formula	space group	system	method	remark	result	experimental value
PtSn4	Ccce	-	r2SCAN+rVV10	-	shear modulus 38 GPa; Young's modulus 97 GPa	-
Nb3Co8Al	P3m1	-	r2SCAN	-	Nb 4d projected DOS at the Fermi level (states/eV per Nb atom) 0.99; Co 3d projected DOS at the Fermi level (states/eV per Co atom) 1.13; Al 3p projected DOS at the Fermi level (states/eV per Al atom) 0.32	-
ordered Mg0.2Cd0.8Se	R3m	+2.4% biaxial strain in the (0001) plane, other dimensions held	mTASK	-	calculated E_gap 2.38 eV	-
LaPd2ZnAl	I-4m2	-	r2SCAN	-	Bader partial charge averaged over La sites 1.59 e; Bader partial charge averaged over Pd sites -1.59 e; Bader partial charge averaged over Zn sites 0.13 e; Bader partial charge averaged over Al sites 1.46 e	-
Mg3NbRh4	I4/mmm	-	r2SCAN	-	Im ε_inter at ħω = 3 eV 16; Im ε_inter at ħω = 5 eV 8.5	-
Cu3TaTe3Se	R3m	-	HSE06	-	calculated direct band gap 2.43 eV	-
Sr3Ni2Sb4	C2/m	-	r2SCAN+rVV10	-	single-crystal elastic constant C11 73.3 GPa; single-crystal elastic constant C12 38.8 GPa; single-crystal elastic constant C13 32.0 GPa; single-crystal elastic constant C22 123 GPa; single-crystal elastic constant C23 43.6 GPa; single-crystal elastic constant C33 79.8 GPa	-
BaTe3 (001) [P-42_1m]/BaTiO3 (100) [P4mm]	-	-	r2SCAN+rVV10	-	work of separation 0.331 J/m²; shortest film–substrate distance 3.03 Å	-
L12 PtNi3	Pm-3m	+1% biaxial strain in the (110) plane	r2SCAN	-	lowest Γ-point phonon frequency excluding acoustic modes (imaginary reported as negative) 148.7 cm-1	-
PdNi7Si8	Cm	+2% biaxial strain in the (010) plane	PBEsol	-	average volume per atom 12.3 Å^3/atom	-
Ba6Sc2Ga4O15	P2/c	-	DD-r2SCANH with spin-orbit coupling	-	bandgap difference (lowest direct − fundamental, DD-r2SCANH) 0.00 eV	-
Y/GaN (000-1) interface	-	-	r2SCAN with HSE06 band edges	this method failed its lab check	barrier height Φ_Bn 0.31 eV; barrier height Φ_Bp 2.84 eV	-
V2AlZn5	C222	-	PBEsol	-	average volume per atom 14.2 Å^3/atom	-
monolayer WTe2 stacked on monolayer WSSe	-	-	HSE06 with r2SCAN's spin-orbit shift	-	calculated bandgap of WSSe 1.904 eV; calculated bandgap of WTe2 1.139 eV	-
Sc2ZrAl3	Imma	-	r2SCAN	-	Curie point 83 K; magnetic transition temperature from mean-field theory (MFT) 140 K; Θ_CW 140 K; spin wave (SW) bandwidth W_SW 173 meV	-
ordered PbSn2S1.5Se1.5 (10-10) surface	P-3m1	7.2 Å film	HSE06	-	surface ionisation energy 5.12 eV	-
C24H22N8O8Zn	P-1	-	r2SCAN+rVV10 shifted to the HSE06 gap	-	long-wavelength limit of the optical refractive index n_∞ 1.89; high-frequency relative permittivity 3.55; 589 nm refractive index 1.99; double refraction at long wavelengths 0.585; refractive-index anisotropy at 589 nm 0.763; V-number 9.1	-
okayamalite (Ca2B2SiO7)	-	+2% uniaxial strain along [100]	r2SCAN	-	E_strained − E_unstrained 3.089 meV per atom; σ (uniaxial, tension positive) 5.160 GPa	-
LaMg8Al4	I4/mmm	-	r2SCAN	-	unscreened free-carrier plasma energy ħω_p 4.83 eV; smallest eigenvalue of the unscreened plasma frequency tensor 3.98 eV; lowest volume plasmon energy E_p 12.12 eV; plasmonic quality factor −ε_1/ε_2 at 633 nm 0.84; percentage of solar radiation absorbed by an opaque slab 24 %; T_vis of a 10 nm film 16 %	-
IO3	P-1	-	r2SCAN+rVV10	-	mean I Bader volume 11.9 Å3; mean O Bader volume 13.8 Å3	-
Y3As2Se	Immm	-	r2SCAN+rVV10	-	formation energy per atom -1.97 eV/atom	-
CeIrAl4Si2	P4/mmm	-	PBEsol+SOC	-	magnetization M 0.02 Bohr magnetons per atom	-
Cs2SrVI6	Fm-3m	-	r2SCAN+U+rVV10 shifted to the HSE06 gap	-	E_onset (direct absorption, α = 10/μm) 4.79 eV; 589 nm absorption coefficient due to k-conserving transitions 0.00 per μm; ideal PCE at 0.5 μm absorber thickness (direct transitions only) 0.0 %	-
NaScB2O5	P2_1/c	-	r2SCAN	-	average volume per atom 10.9 Å^3/atom	volume = 11.06 Å³/atom (293 K, diffraction)
TiTaRh2	P4/mmm	-	r2SCAN	-	unscreened plasma frequency 4.46 eV; RMS Fermi velocity 5.37 ×10⁵ m/s; ρλ 15.1 ×10⁻¹⁶ Ω m²; lowest plasma frequency ω_p 2.89 eV; maximum plasma energy ħω_p 5.07 eV; ρλ along the most favorable axis 12.3 ×10⁻¹⁶ Ω m²	-
FeRh4Ir	Pmmm	-	r2SCAN	-	mean Fe Bader volume 10.3 Å3; mean Rh Bader volume 14.1 Å3; mean Ir Bader volume 15.1 Å3	-
HfZr2Ga9	P4/mmm	-	r2SCAN	-	occupation n_5d per Hf atom 3.3; barycentre of the filled part of the Hf 5d band referenced to the Fermi energy -3.24 eV; occupation n_4d per Zr atom 3.3; barycentre of the filled part of the Zr 4d band referenced to the Fermi energy -3.01 eV; occupation n_4s per Ga atom 1.1; barycentre of the filled part of the Ga 4s band referenced to the Fermi energy -6.85 eV	-
CdZn2Te3	Cc	Li on Cd's site	DD-RSH-CAM	-	(0/−) thermodynamic transition level above the valence band edge 0.06 eV; (0/−) thermodynamic transition level below the conduction band edge 2.40 eV	-
CaCo4As12	Im-3	-	r2SCAN	-	bulk modulus 116 GPa	-
Ca8Sb4H2O	I4/mmm	-	r2SCAN shifted to the HSE06 gap	-	refractive index at 589 nm (E ⊥ c) 3.43; refractive index along the c axis at 589 nm 3.30	-
Gd2Ti2O7	Cmc21	-	r2SCAN	-	shear modulus 56.4 GPa; Young's modulus 151 GPa; Poisson's ratio σ 0.34; mass density 6.55 g/cc; bulk modulus under hydrostatic loading 143 GPa; universal anisotropy factor A_U 1.5	Gd2Ti2O7 (Fd-3m): density = 6660 kg/m³, bulk modulus = 176 GPa (high-pressure X-ray diffraction)
Y5Ge4	Cmce	-	r2SCAN	-	worst-axis resistivity scaling figure of merit ρ_0 × λ 321 ×10⁻¹⁶ Ω m²	-